DFT results

At the r²SCAN level, InGaAlAs3 (Imm2) shows a ρ_calc of 4.910 g/cc, an avg. NN distance rNN of 2.493 angstrom, an a of 4.105 angstrom, a b lattice parameter of 4.112 angstrom, a c-axis length of 17.48 angstrom and an average of the 4 shortest interatomic distances from the As site of 2.520 angstrom.

At the r²SCAN level, the (010) facet of Ta₄Au (Fmmm) (9.0 Å slab) shows an average DOS within approximately ±0.2 eV of the Fermi level of 0.801 states/eV per atom.

At the r²SCAN level, Co in Al at 500 K shows a ΔG_seg (bulk → GB) of -0.701 eV, a minimum segregation energy of -1.09 eV and a misfit volume ΔV of -11.0 Å³.

According to r²SCAN with HSE06 band edges, a Ca interstitial in CaCuSb (P6₃/mmc) (in the growth limit that most favours this defect) has an E_f(q = +2, EF = E_VBM) of 4.22 eV, an E_f(q = +1, EF = E_VBM) of 4.25 eV, an E_f(q = 0, EF = E_VBM) of 4.43 eV and an E_f(q = -2, EF = E_VBM) of 5.39 eV.

According to r²SCAN, Ru2GeSi (P4/mmm) has an unscreened plasma energy of the conduction electrons of 5.91 eV, a lowest of the three principal unscreened plasma energies of 5.28 eV, an energy of the lowest-lying plasmon of 23.28 eV, a solar absorptance of an opaque sample of 45 %, a T_lum (film thickness 10 nm) of 29 % and a hyperbolic window width of 0.00 eV.

According to r²SCAN, Ba₂MgAlN₃ (P1̄) has a calculated smallest valence-to-conduction band separation at the same k-point of 1.81 eV.

According to r²SCAN+rVV10, Cs₂K₂BeP₂ (R3̄m) has an E above hull of 11 meV atom⁻¹, an E_coh of 2.57 eV/atom and a ρ_calc of 2.74 g/cc.

According to r²SCAN, rock-salt LaO (Fm-3m) has an a of 5.149 angstrom, a ρ_calc of 7.538 g/cc, an avg. NN distance rNN of 2.574 angstrom, a shortest center-to-vertex distance in the O coordination polyhedron of 2.574 angstrom and a longest O bond length in the first coordination shell of 2.574 angstrom. When LaO (Fm-3m) is measured, a = 5.144 Å (powder).

According to r²SCAN+rVV10, CsZnBiSb (I4/mmm) has a magnetization M of 0.00 μB per atom.

At the r²SCAN level, Ba₄NiAu (C2/m) shows a bulk modulus of 13 GPa.

At the LDA level, Pb3MgHg2Te6 (Cmmm) shows an average DOS within approximately ±0.4 eV of the Fermi level of 0.315 states/eV per atom.

According to r²SCAN, Sc₂RhIr (P4/mmm) has an imaginary part of the interband dielectric function at 3 eV of 6.1 and an imaginary part of the interband dielectric function at 5 eV of 17.

At the GGA-PBEsol level, Ba₄Sr₃MgSi₄ (Pm) shows an E_f of -0.38 eV/atom.

According to r²SCAN with HSE06 band edges, a Se interstitial in ZnBeSe₂ (I4̄2d) has a photoluminescence linewidth at room temperature for recombination of a conduction-band electron with the defect in charge state +1 of 0.32 eV.

According to rVV10, TiMoTe₄ (Pmmn) has an average DOS within approximately ±0.4 eV of the Fermi level of 0.767 states/eV per atom, a G_Hill of 18.54 GPa, a Young's modulus (Voigt–Reuss–Hill average) of 47.89 GPa and a Poisson's ratio from the Hill-averaged bulk and shear moduli of 0.292.

At the r²SCAN+rVV10 level, Rh₂S₃ (001) with an orthorhombic SrZrO₃ (001) overlayer shows a W_sep of 1.57 J m⁻², a closest atomic contact across the interface of 2.08 angstrom and an interfacial dipole shift of -1.71 eV.

At the r²SCAN+rVV10 level, amorphous Si92Ca8 oxynitride with 76% N (remark: a learned potential made the glass) shows a density d of 2.95 g/cc.

At the r²SCAN+rVV10 with HSE06 band edges level, a S atom occupying a N lattice site in hexagonal BN (in the growth limit that most favours this defect) (remark: The perfect crystal gains by a distortion that a defect or a carrier set off in another calculation, so it is probably unstable at 0 K, and these numbers are for the undistorted form) shows an E_form (EF at midgap) of 2.59 eV.

At the r²SCAN level, Ba₃MgPt₂O₉ (P6₃/mmc) (calculated at 600 K) (remark: metallic, and in good metals electrons carry most of the heat; the lattice part leaves out scattering by electrons, so may be too high) shows a phononic part of the thermal conductivity for heat flow along the crystallographic a axis of 1.6 W/(m·K), a LTC along the b-axis of 1.6 W/(m·K) and a κL,c of 1.7 W/(m·K).

At the r²SCAN level, Y₈CP₃S₃ (R3̄m) shows an Y 4d contribution to N(EF) in states per eV per Y atom of 0.57, a C 2p contribution to N(EF) in states per eV per C atom of 0.034, a P 3p contribution to N(EF) in states per eV per P atom of 0.083 and a S 3p contribution to N(EF) in states per eV per S atom of 0.064.

At the r²SCAN level, MgCu₆Zn₆ (Immm) shows an electron occupation of the 3d subshell per copper atom of 9.8, an occupied Cu 3d band centre relative to EF of -3.29 eV, an electron occupation of the 3d subshell per zinc atom of 10 and an occupied Zn 3d band centre relative to EF of -7.56 eV.

At the HSE level, brookite TiO2 (Pbca) shows a calculated direct band gap of 3.799 eV. As measured, TiO2 (Pbca) has a band gap of 3.0 eV (brookite).

According to r²SCAN+U, Mg₆CrO₈ (Fm3̄m) has an E_f of -2.84 eV/atom.

According to r²SCAN on a learned potential's paths, interstitial Ca diffusion in CaZnSi (P6₃/mmc) (path: the easiest) has a migration energy ΔEm of 0.78 eV.